According to r²SCAN, Ta₄Pt [R3̄m] (remark: without LO-TO splitting) has a highest-frequency Γ mode without LO–TO splitting of 188 cm-1.
According to r²SCAN, ZrBe₂ [P6/mmm] has a stiffness matrix element C11 of 246 GPa, a stiffness matrix element C12 of 37.7 GPa, a stiffness matrix element C13 of 82.5 GPa, a stiffness matrix element C33 of 209 GPa and a stiffness matrix element C44 of 124 GPa.
According to r²SCAN, largely disordered La₃Ti/amorphous HfO₂ (remark: a learned potential made the glass; this method failed its lab check) has an EWF of 3.251 eV.
At the r²SCAN level, a-Ni₆₀Zr₂₆Al₁₄ (at.%) (remark: a learned potential made the glass) shows a mass density (ρ) of 7.423 g/cm^3 and a formation energy per atom of -0.399 eV/atom.
At the r²SCAN+rVV10 level, a film of SiC₂N₄ (100) [Pn3̄m] on BaSe (100) [Fm3̄m] shows a work of separation of 0.916 J/m², a shortest nearest-neighbour distance across the interface of 2.30 angstrom and an interface dipole Δ of 2.85 eV.
At the r²SCAN+rVV10 level, the Cu (001)/TiO2-terminated BaTiO₃ (001) interface (remark: this method failed a lab check: a work of adhesion's change between two substrates) shows a work of separation of 1.34 J/m², a work of adhesion (capped at twice the metal surface energy) of 1.34 J/m² and a contact angle of 110 °.
According to r²SCAN, Zr₂(CN₂)N₂ [Immm] has an atomic volume of 15 A^3/atom.
According to LDA, Mo6BGe2 [P-31m] has a formation enthalpy of 0.2 eV/atom.
According to HSE06, CdSbAsO₆ [P3̄1c] has a calculated minimum direct band gap of 3.86 eV, a calculated band gap in the presence of spin-orbit coupling of 3.75 eV and a calculated direct band gap with SOC of 3.85 eV.
At the SevenNet-l3i5 (machine-learned potential) level, Ta3Te [Pm-3n] shows a formation enthalpy of 0.0 eV/atom.
According to r²SCAN, Ba₂Eu₂Cu₂Ti₂O₁₁ [P4/mmm] has an atomic volume of 13 A^3/atom. In experiments on it, the volume is 12.52 Å³/atom (diffraction).
According to r²SCAN+rVV10, BaSn3S6 [P21/m] has a distance to the convex hull of 64 meV/atom, a cohesive energy (E_coh) of 3.99 eV/atom, a calculated density of 4.66 g/cm^3 and a DFT+SOC formation energy of -0.878 eV/atom.